Simulation summary

r²SCAN+D3(BJ) run on rhombohedral tantalum sulfide TaS₂ (space group R-3m), under uniaxial strain of -2.4% in the [1-100] direction finished: V/N = 19 Å3/atom; vs measured: unstrained TaS2 (Fmm2): volume 35.06 Å³/atom (diffraction)
DFT (r2SCAN) run on monoclinic BaMoTeO₅F₂ (space group P2₁/c) finished: V/N = 15 Å3/atom; vs measured: volume 15.20 Å³/atom (293 K, diffraction)
DFT (r2SCAN) run on monoclinic Sc₆AgGa₃ intermetallic (space group P2₁/m) finished: V/N = 20 Å3/atom
DFT (r2SCAN) run on tetragonal platinum indium antimonide PtInSb (space group P4/nmm) finished: V/N = 23 Å3/atom
DFT (r2SCAN) run on monoclinic sodium magnesium uranium sulfide Na₃Mg₂US₆ (space group C2/m) finished: V/N = 21 Å3/atom
hybrid DFT (HSE06) run on orthorhombic indium aluminum oxide In₅Al₇O₁₈ (space group P222₁) finished: V/N = 10 Å3/atom
TM run on trigonal InAl₅AsSb₅ (space group P3m1), ε_biax = +3% in the (11-20) plane finished: V/N = 30 Å3/atom
r²SCAN+U run on orthorhombic barium titanium molybdenum oxide Ba₅Ti₄MoO₁₅ (space group Cmmm) finished: V/N = 13 Å3/atom
DFT (r2SCAN) run on orthorhombic Rh₂Pt intermetallic (space group Immm) finished: V/N = 14 Å3/atom
r²SCAN+U run on rhombohedral rubidium sodium cerium bromide RbNa₂CeBr₆ (space group R3) finished: V/N = 35 Å3/atom
r²SCAN+rVV10 run on monoclinic Sn₂TeSe (space group P2₁/m) finished: V/N = 30 Å3/atom
r²SCAN+rVV10 run on tetragonal PrMo₂Si₂C (space group P4/mmm) finished: V/N = 16 Å3/atom; vs measured: volume 16.01 Å³/atom (295 K, diffraction)
DFT (r2SCAN) run on monoclinic InGaAl₂SbAs₃ (space group Cm) finished: V/N = 26 Å3/atom
r²SCAN+U run on rhombohedral potassium cerium plutonium oxide K₃Ce₃PuO₈ (space group R-3m) finished: V/N = 19 Å3/atom
r²SCAN+rVV10 run on Ti2Ni4P3 (space group P21/m) finished: V/N = 12 Å3/atom
DFT (r2SCAN) run on triclinic Rh₂Zn₁₃ intermetallic (space group P-1) finished: V/N = 14 Å3/atom